DFT results

Q: What does r²SCAN give for rhombohedral K7SrY2B15O30 in No. 155?
A: The energy above hull (E_hull) is 1 meV/atom, the cohesive energy Ec is 6.27 eV atom⁻¹ and the crystal density is 2.56 g/cm^3.

Q: What does r²SCAN+rVV10 give for hexagonal MoTe2 in No. 187?
A: The energy above hull (E_hull) is 11 meV/atom, the cohesive energy Ec is 3.96 eV atom⁻¹, the crystal density is 7.32 g/cm^3 and the formation enthalpy with spin-orbit coupling is -0.286 eV atom⁻¹.
In experiments on MoTe2 (P21/m), the formation enthalpy is -84 kJ/mol, or -0.2902 eV/atom (powder, 298.15 K, quoted from O'Hare and Hope). In experiments on MoTe2 (P63/mmc), the cohesive energy is 4.05 eV per atom (heats of formation). In experiments on MoTe2 (hexagonal, P63/mmc), the density is 7.7 g/cm³ (298 K).

Task: estimate the r²SCAN+rVV10 result for Lu2SnAt2 in R-3m.
Answer: energy above hull (E_hull) 16 meV/atom, crystal density 8.49 g/cm^3, formation enthalpy with spin-orbit coupling -0.924 eV atom⁻¹ and DOS(EF) (with SOC) 0.08 per eV per atom

Q: What does r²SCAN give for CaSb2H2F14 in P21/c?
A: The energy above hull (E_hull) is 0.0 meV/atom, the cohesive energy Ec is 3.89 eV atom⁻¹, the crystal density is 3.41 g/cm^3 and the formation enthalpy with spin-orbit coupling is -2.613 eV atom⁻¹.

Task: estimate the r²SCAN+rVV10 result for Sr3CaPo4 in Cmmm.
Answer: energy above hull (E_hull) 7 meV/atom, cohesive energy Ec 3.95 eV atom⁻¹, crystal density 6.19 g/cm^3 and formation enthalpy with spin-orbit coupling -1.613 eV atom⁻¹

Q: What does r²SCAN+U+rVV10 give for sinkankasite MnAl(HPO4)2(OH)·6H2O?
A: The energy above hull (E_hull) is 5 meV/atom and the crystal density is 2.31 g/cm^3.
Experiment gives it a density of 2.27 g/cm³ (sinkankasite, measured specific gravity).

Task: estimate the r²SCAN result for BaGa2Ge2O8 in P21/c.
Answer: energy above hull (E_hull) 0.0 meV/atom, cohesive energy Ec 5.15 eV atom⁻¹ and crystal density 4.45 g/cm^3

Task: estimate the r²SCAN+rVV10 result for orthorhombic C4H2O3 in No. 19.
Answer: energy above hull (E_hull) 284 meV/atom, cohesive energy Ec 5.43 eV atom⁻¹ and crystal density 1.67 g/cm^3

Q: What does r²SCAN+rVV10 give for C18H16O3 in P21?
A: The energy above hull (E_hull) is 197 meV/atom, the cohesive energy Ec is 5.14 eV atom⁻¹ and the crystal density is 1.41 g/cm^3.

Q: What does r²SCAN+U give for orthorhombic Nd2CuO4 in No. 64 (remark: 4f levels left out)?
A: The energy above hull (E_hull) is 43 meV/atom, the crystal density is 7.52 g/cm^3 and the net magnetic moment excluding 4f moments is 0.00 μB per formula unit.
Experiment gives Nd2CuO4 (tetragonal, I4/mmm) a density of 7.3 g/cm³.

Q: What does r²SCAN+rVV10 give for orthorhombic NaTlSrI4 in No. 74?
A: The energy above hull (E_hull) is 53 meV/atom, the cohesive energy Ec is 3.02 eV atom⁻¹, the crystal density is 4.70 g/cm^3 and the formation enthalpy with spin-orbit coupling is -1.377 eV atom⁻¹.

Task: estimate the r²SCAN result for KMnOsO6 in P312.
Answer: energy above hull (E_hull) 70 meV/atom, cohesive energy Ec 4.79 eV atom⁻¹, crystal density 4.83 g/cm^3 and formation enthalpy with spin-orbit coupling -1.542 eV atom⁻¹